First-principles data

Ag9Al2Sn (space group P4/mmm)
functional: r²SCAN
remark: metallic, and in good metals electrons carry most of the heat
K/G: 3.74
longitudinal sound velocity: 3.85 km/s
vt: 1.71 km/s
average speed of sound: 1.93 km/s
characteristic Debye temperature Θ: 222 K
minimum lattice thermal conductivity: 0.60 W/(m·K)

MgNi₂IrO₆ (space group R3)
functional: r2SCAN+U
K/G: 2.05
longitudinal sound velocity: 6.33 km/s
vt: 3.44 km/s
average speed of sound: 3.84 km/s
characteristic Debye temperature Θ: 528 K
minimum lattice thermal conductivity: 1.6 W/(m·K)

Ba₃LaSe₄ (space group Cmmm)
functional: r2SCAN+rVV10
remark: metallic, and in good metals electrons carry most of the heat
K/G: 1.78
longitudinal sound velocity: 3.97 km/s
vt: 2.25 km/s
average speed of sound: 2.50 km/s
characteristic Debye temperature Θ: 231 K
minimum lattice thermal conductivity: 0.45 W/(m·K)

Ca₂InVO₆ (space group P2₁/c)
functional: r²SCAN
K/G: 2.00
longitudinal sound velocity: 7.62 km/s
vt: 4.18 km/s
average speed of sound: 4.66 km/s
characteristic Debye temperature Θ: 611 K
minimum lattice thermal conductivity: 1.7 W/(m·K)

Sc₂Rh₅GaB₂ (space group P4/mbm)
functional: r²SCAN
remark: metallic, and in good metals electrons carry most of the heat
K/G: 2.07
longitudinal sound velocity: 6.29 km/s
vt: 3.41 km/s
average speed of sound: 3.80 km/s
characteristic Debye temperature Θ: 480 K
minimum lattice thermal conductivity: 1.3 W/(m·K)

Nb₆Zn₆N (space group Fd3̄m)
functional: r²SCAN
remark: metallic, and in good metals electrons carry most of the heat
K/G: 1.58
longitudinal sound velocity: 6.15 km/s
vt: 3.60 km/s
average speed of sound: 3.99 km/s
characteristic Debye temperature Θ: 487 K
minimum lattice thermal conductivity: 1.2 W/(m·K)

CoRhTe₄ (space group P2/m)
functional: r2SCAN+rVV10
remark: metallic, and in good metals electrons carry most of the heat
K/G: 2.38
longitudinal sound velocity: 3.27 km/s
vt: 1.70 km/s
average speed of sound: 1.90 km/s
characteristic Debye temperature Θ: 198 K
minimum lattice thermal conductivity: 0.45 W/(m·K)

TmAgTe2 (space group P-3m1)
functional: r2SCAN+rVV10
K/G: 2.56
longitudinal sound velocity: 3.29 km/s
vt: 1.67 km/s
average speed of sound: 1.87 km/s
characteristic Debye temperature Θ: 184 K
minimum lattice thermal conductivity: 0.40 W/(m·K)
measured: TmAgTe2 (P-421m): longitudinal speed of sound = 2.81 km/s (polycrystal), transverse speed of sound = 1.625 km/s (polycrystal)

CaLaGe2 (space group Amm2)
functional: r²SCAN
remark: metallic, and in good metals electrons carry most of the heat
K/G: 1.51
longitudinal sound velocity: 4.65 km/s
vt: 2.76 km/s
average speed of sound: 3.05 km/s
characteristic Debye temperature Θ: 307 K
minimum lattice thermal conductivity: 0.65 W/(m·K)

Sn₃AsSe₆ (space group P2₁/m)
functional: r2SCAN+rVV10
remark: metallic, and in good metals electrons carry most of the heat
K/G: 2.09
longitudinal sound velocity: 2.95 km/s
vt: 1.59 km/s
average speed of sound: 1.78 km/s
characteristic Debye temperature Θ: 179 K
minimum lattice thermal conductivity: 0.39 W/(m·K)

NbCrGaC (space group P-3m1)
functional: r²SCAN
remark: metallic, and in good metals electrons carry most of the heat
K/G: 1.56
longitudinal sound velocity: 6.43 km/s
vt: 3.78 km/s
average speed of sound: 4.19 km/s
characteristic Debye temperature Θ: 525 K
minimum lattice thermal conductivity: 1.4 W/(m·K)

Rh5Ga4Al (space group P4/mmm)
functional: r²SCAN
remark: metallic, and in good metals electrons carry most of the heat
K/G: 2.52
longitudinal sound velocity: 5.65 km/s
vt: 2.88 km/s
average speed of sound: 3.23 km/s
characteristic Debye temperature Θ: 404 K
minimum lattice thermal conductivity: 1.1 W/(m·K)

C₄H₇I₂NS₂ (space group Cc)
functional: r2SCAN+rVV10
K/G: 2.39
longitudinal sound velocity: 2.60 km/s
vt: 1.35 km/s
average speed of sound: 1.51 km/s
characteristic Debye temperature Θ: 183 K
minimum lattice thermal conductivity: 0.49 W/(m·K)

double perovskite LiLa₂SbO₆
functional: r²SCAN
K/G: 1.70
longitudinal sound velocity: 5.19 km/s
vt: 2.98 km/s
average speed of sound: 3.31 km/s
characteristic Debye temperature Θ: 421 K
minimum lattice thermal conductivity: 1.1 W/(m·K)

Eu₂O₂Br (space group C2/m)
functional: r²SCAN
K/G: 2.22
longitudinal sound velocity: 3.67 km/s
vt: 1.95 km/s
average speed of sound: 2.18 km/s
characteristic Debye temperature Θ: 236 K
minimum lattice thermal conductivity: 0.56 W/(m·K)

HfNb₂Ga₂ (space group P4/mbm)
functional: r²SCAN
remark: metallic, and in good metals electrons carry most of the heat
K/G: 1.50
longitudinal sound velocity: 5.62 km/s
vt: 3.33 km/s
average speed of sound: 3.69 km/s
characteristic Debye temperature Θ: 424 K
minimum lattice thermal conductivity: 1.0 W/(m·K)

FeCuSn₄ (space group I4/mcm)
functional: r²SCAN
remark: metallic, and in good metals electrons carry most of the heat
K/G: 2.53
longitudinal sound velocity: 3.66 km/s
vt: 1.86 km/s
average speed of sound: 2.09 km/s
characteristic Debye temperature Θ: 228 K
minimum lattice thermal conductivity: 0.55 W/(m·K)

B1 MgSe
functional: r²SCAN
K/G: 1.42
longitudinal sound velocity: 5.54 km/s
vt: 3.33 km/s
average speed of sound: 3.69 km/s
characteristic Debye temperature Θ: 401 K
minimum lattice thermal conductivity: 0.91 W/(m·K)

Sc₄Pt₂Zn (space group R3̄m)
functional: r²SCAN
remark: metallic, and in good metals electrons carry most of the heat
K/G: 2.90
longitudinal sound velocity: 4.52 km/s
vt: 2.20 km/s
average speed of sound: 2.47 km/s
characteristic Debye temperature Θ: 272 K
minimum lattice thermal conductivity: 0.68 W/(m·K)

BaSrCa₂Au (space group P4/mmm)
functional: r²SCAN
remark: metallic, and in good metals electrons carry most of the heat
K/G: 1.74
longitudinal sound velocity: 3.16 km/s
vt: 1.80 km/s
average speed of sound: 2.00 km/s
characteristic Debye temperature Θ: 169 K
minimum lattice thermal conductivity: 0.30 W/(m·K)

Ca2CuGa (space group P21/m)
functional: r²SCAN
remark: metallic, and in good metals electrons carry most of the heat
K/G: 2.31
longitudinal sound velocity: 4.19 km/s
vt: 2.19 km/s
average speed of sound: 2.45 km/s
characteristic Debye temperature Θ: 249 K
minimum lattice thermal conductivity: 0.56 W/(m·K)

Y6P3SeS2 (space group C2/m)
functional: r²SCAN
remark: metallic, and in good metals electrons carry most of the heat
K/G: 1.49
longitudinal sound velocity: 6.01 km/s
vt: 3.57 km/s
average speed of sound: 3.96 km/s
characteristic Debye temperature Θ: 417 K
minimum lattice thermal conductivity: 0.92 W/(m·K)

TaIr₂ (space group Cmmm)
functional: r²SCAN
remark: metallic, and in good metals electrons carry most of the heat
K/G: 2.16
longitudinal sound velocity: 5.05 km/s
vt: 2.70 km/s
average speed of sound: 3.02 km/s
characteristic Debye temperature Θ: 362 K
minimum lattice thermal conductivity: 0.95 W/(m·K)

HfRu₅Al₄ (space group P4/mmm)
functional: r²SCAN
remark: metallic, and in good metals electrons carry most of the heat
K/G: 2.02
longitudinal sound velocity: 6.19 km/s
vt: 3.38 km/s
average speed of sound: 3.77 km/s
characteristic Debye temperature Θ: 465 K
minimum lattice thermal conductivity: 1.2 W/(m·K)